Calculated properties

Crystal & Space group & System & Theory & Remark & Result & observed \\
\hline
BS & Fmm2 & - & HSE06+D3 & without LO-TO splitting & top zone-centre optical mode 1032 1/cm & BS (rhombohedral layered r-BS, R-3m): highest zone-centre phonon 1041 cm⁻¹ (powder, Raman scattering) \\
HgBeS2 & I-42d & - & a model fitted to full electron-phonon transport (PBEsol, on bands fitted to HSE06's, with spin-orbit coupling) & - & optimal orientation-averaged p-type S²σ from a model fitted to full e-ph matrix elements 6.1 μW/(cm K²) & - \\
Ba3SrPo4 & Cmmm & - & r2SCAN+rVV10 & - & average electron effective mass 0.38 mₑ & - \\
Mo7N8 & P2/m & - & r²SCAN & - & shear elastic modulus 202 GPa; modulus of elasticity 497 GPa & - \\
α-carbon monoxide & P213 & - & rev-vdW-DF2 & - & atomic volume 21.1 Å3/atom & - \\
C2H6Cl5TaTe & Cmc21 & pressure: 4 GPa & MACE-MPA-0+D3(BJ) (machine-learned potential) & without LO-TO splitting & top zone-centre optical mode 3167 1/cm & - \\
CoAl3 & P63/mmc & (0001) facet, slab thickness = 3.7 Å & PET-OMat-S (machine-learned potential) & - & surface energy σ 1.52 J m⁻² & - \\
MgZnNiTi3O9 & P3 & neutral Ti vacancy & r2SCAN+U & - & change in net magnetic moment per vacancy 0.00 μ_B & - \\
Ag6In2Al & C2/c & - & r²SCAN & - & DOS(EF) 0.30 per eV per atom & - \\
Mg6Se5S & C2/m & (10-1) facet, outermost layer Mg6Se5S, subsurface Mg6Se5S & r²SCAN & - & offset of the empty surface band minimum below the bulk CBM 0.12 eV; average surface stress (fxx + fyy)/2 (positive in tension) 1.5 N/m & - \\
TaC2H6SeCl5 & Cmc21 & - & r2SCAN+rVV10 shifted to the HSE06 gap & - & static index of refraction (electronic only) 1.92; optical dielectric constant 3.67; index of refraction at 589 nm 1.99; double refraction at long wavelengths 0.065; birefringence at 589 nm 0.079; Abbe number 14 & - \\
Ag3Zn2F7 & I4/mmm & - & r2SCAN shifted to the HSE06 gap & - & direct absorption onset at α = 1 μm⁻¹ 4.04 eV; calculated optical absorption onset relative to Eg 0.82 eV; direct absorption onset at α = 10 μm⁻¹ 5.91 eV; α_dir(589 nm) 0.00 per μm; ideal solar cell efficiency for a 0.5 μm thick absorber with direct absorption only 0.2 % & - \\